First-principles data

| Compound | Symmetry | Case | Functional | Result | expt. |
|---|---|---|---|---|---|
| Rb$_3$Ce$_2$ScS$_6$ | C2/m | - | HSE06 | computed smallest valence-to-conduction band separation at the same k-point 2.84 eV | - |
| AgRhSe$_2$ | P6$_3$/mmc | - | HSE06 | computed smallest valence-to-conduction band separation at the same k-point 1.45 eV; computed band gap including spin-orbit coupling 0.78 eV | - |
| alpha-La$_2$WO$_6$ | - | - | HSE06 | computed smallest valence-to-conduction band separation at the same k-point 4.36 eV; computed band gap including spin-orbit coupling 4.32 eV; computed minimum direct band gap with spin-orbit coupling 4.32 eV | - |
| Rb$_2$Na$_4$Ba$_6$Sr$_3$Te$_{12}$ | R3 | - | vdW-DF-cx | computed smallest valence-to-conduction band separation at the same k-point 2.29 eV | - |
| Y(SeO$_3$)F | P2$_1$/m | - | GW (G0W0@r²SCAN) | computed smallest valence-to-conduction band separation at the same k-point 7.16 eV; quasiparticle renormalization factor Z at the VBM 0.80; quasiparticle renormalization factor Z at the CBM 0.84; computed band gap including spin-orbit coupling 7.02 eV; computed minimum direct band gap with spin-orbit coupling 7.15 eV | - |
| MgSi$_8$As$_{10}$ | C2/m | - | HSE06 | computed smallest valence-to-conduction band separation at the same k-point 0.90 eV | - |
| Hf3N4 | C2/m | - | GW (G0W0@r²SCAN) | computed smallest valence-to-conduction band separation at the same k-point 1.96 eV; quasiparticle renormalization factor Z at the VBM 0.77; quasiparticle renormalization factor Z at the CBM 0.80; computed band gap including spin-orbit coupling 1.93 eV; computed minimum direct band gap with spin-orbit coupling 1.97 eV | Hf3N4 (I-43d): band gap = 2.05 eV (soft X-ray absorption and emission spectroscopy); Hf3N4 (cubic (c-Hf3N4), I-43d): band gap = 1.8 eV |
| Li$_2$BaZrF$_8$ | I$\bar{4}$ | - | HSE06 | computed smallest valence-to-conduction band separation at the same k-point 8.45 eV; computed band gap including spin-orbit coupling 8.34 eV | - |
| TlAgMg$_2$F$_6$ | Fm$\bar{3}$m | - | HSE06 | computed smallest valence-to-conduction band separation at the same k-point 5.13 eV; computed band gap including spin-orbit coupling 4.00 eV; computed minimum direct band gap with spin-orbit coupling 5.08 eV | - |
| ScWO$_4$ | Cmmm | - | GW (G0W0@r²SCAN) | computed smallest valence-to-conduction band separation at the same k-point 2.11 eV; quasiparticle renormalization factor Z at the VBM 0.76; quasiparticle renormalization factor Z at the CBM 0.77 | - |
| BaCaSn | Pnma | - | HSE06 | computed smallest valence-to-conduction band separation at the same k-point 0.69 eV; mass per unit volume 4.28 g/cc; energy relative to competing phases -60 meV atom⁻¹ | - |
| BiTiSbO$_6$ | P312 | - | GW (G0W0@r²SCAN) | computed smallest valence-to-conduction band separation at the same k-point 3.55 eV; quasiparticle renormalization factor Z at the VBM 0.77; quasiparticle renormalization factor Z at the CBM 0.75; computed band gap including spin-orbit coupling 3.43 eV; computed minimum direct band gap with spin-orbit coupling 3.43 eV | - |
| Ag(VO)2(PO4)2 | P21/c | - | HSE06 | computed smallest valence-to-conduction band separation at the same k-point 2.07 eV | - |
| Cm$_2$SeF$_4$ | R$\bar{3}$m | - | HSE06 | computed smallest valence-to-conduction band separation at the same k-point 4.38 eV; computed band gap including spin-orbit coupling 4.02 eV | - |
| AgCuCdSnSe4 | I-4 | - | HSE06+D3 | computed smallest valence-to-conduction band separation at the same k-point 0.78 eV; computed band gap including spin-orbit coupling 0.68 eV; mass per unit volume 5.91 g/cc; energy relative to competing phases 19 meV atom⁻¹ | - |
| Tl$_2$AmP$_4$O$_{12}$ | I$\bar{4}$ | - | HSE06 | computed smallest valence-to-conduction band separation at the same k-point 1.36 eV | - |
| CaLa$_2$HfO$_6$ | P2$_1$/c | - | r2SCAN | computed smallest valence-to-conduction band separation at the same k-point 5.03 eV; computed band gap including spin-orbit coupling 4.97 eV | - |
| eitelite Na$_2$Mg(CO$_3$)$_2$ | - | - | GW (G0W0@r²SCAN) | computed smallest valence-to-conduction band separation at the same k-point 8.92 eV; quasiparticle renormalization factor Z at the VBM 0.81; quasiparticle renormalization factor Z at the CBM 0.85 | - |
| Zn2In2S5 | R3m | on the r2SCAN+rVV10 structure | CAM-B3LYP | computed smallest valence-to-conduction band separation at the same k-point 3.22 eV | band gap = 2.5 eV (IIIa, 300 K, direct, E perpendicular to c, reflection) |
| Ni$_2$MnO$_2$(BO$_3$) | Pbam | - | HSE06 | computed smallest valence-to-conduction band separation at the same k-point 2.72 eV | - |
| GeNF | Cmc2$_1$ | - | HSE06 | computed smallest valence-to-conduction band separation at the same k-point 4.61 eV; computed band gap including spin-orbit coupling 4.48 eV | - |
| Pb$_2$PdF$_6$ | Cmce | - | HSE06 | computed smallest valence-to-conduction band separation at the same k-point 3.57 eV; computed band gap including spin-orbit coupling 3.44 eV; computed minimum direct band gap with spin-orbit coupling 3.44 eV | - |
| tungsten tetrachloride | P$\bar{1}$ | - | HSE06 | computed smallest valence-to-conduction band separation at the same k-point 1.18 eV | - |
| Ge$_2$As$_2$Te$_5$ | P$\bar{3}$m1 | - | HSE06 | computed smallest valence-to-conduction band separation at the same k-point 0.52 eV; computed band gap including spin-orbit coupling 0.22 eV | - |
| K4CuSi2O7 | P-1 | - | HSE06 | computed smallest valence-to-conduction band separation at the same k-point 3.84 eV | - |
| LaCuTe$_2$ | Pnma | - | HSE06 | computed smallest valence-to-conduction band separation at the same k-point 1.46 eV; computed band gap including spin-orbit coupling 1.22 eV | - |
| CuAuIn$_2$Te$_4$ | I$\bar{4}$ | - | HSE06 | computed smallest valence-to-conduction band separation at the same k-point 0.57 eV; computed band gap including spin-orbit coupling 0.32 eV; computed minimum direct band gap with spin-orbit coupling 0.32 eV | - |
| Sr2SF2 | P-3m1 | - | PBE0 | computed smallest valence-to-conduction band separation at the same k-point 5.40 eV; computed band gap including spin-orbit coupling 5.34 eV; mass per unit volume 3.93 g/cc; energy relative to competing phases 28 meV atom⁻¹ | - |
| ordered Mg$_{0.25}$Hg$_{0.25}$Zn$_{0.5}$S | I$\bar{4}$2m | - | HSE06 | computed smallest valence-to-conduction band separation at the same k-point 2.68 eV; computed band gap including spin-orbit coupling 2.66 eV; computed minimum direct band gap with spin-orbit coupling 2.66 eV | - |
| Ba$_4$Rh$_3$NbO$_{12}$ | R$\bar{3}$m | - | HSE06 | computed smallest valence-to-conduction band separation at the same k-point 1.24 eV; computed band gap including spin-orbit coupling 1.04 eV; computed minimum direct band gap with spin-orbit coupling 1.24 eV | - |
| CsBeBr3 | R3m | - | HSE06 | computed smallest valence-to-conduction band separation at the same k-point 5.79 eV; computed band gap including spin-orbit coupling 5.29 eV | - |
| P$_2$O$_2$Te | Pna2$_1$ | - | r²SCAN+rVV10 | computed smallest valence-to-conduction band separation at the same k-point 1.56 eV | - |